The measured first ionization energy of Y is 6.22 eV. The first ionization energy of Zr is 6.63 eV. Tables give the first ionization energy of Nb as 6.76 eV. In the gas phase, Mo has a first ionization energy of 7.09 eV as a free atom. The first ionization energy of the Tc atom is 7.12 eV. What is the first ionization energy of Ru? It is 7.36 eV. The first ionization energy of the Rh atom is 7.46 eV. The first ionization energy of Pd is 8.34 eV. Tables give the first ionization energy of Ag as 7.58 eV. The first ionization energy of Cd is 8.99 eV.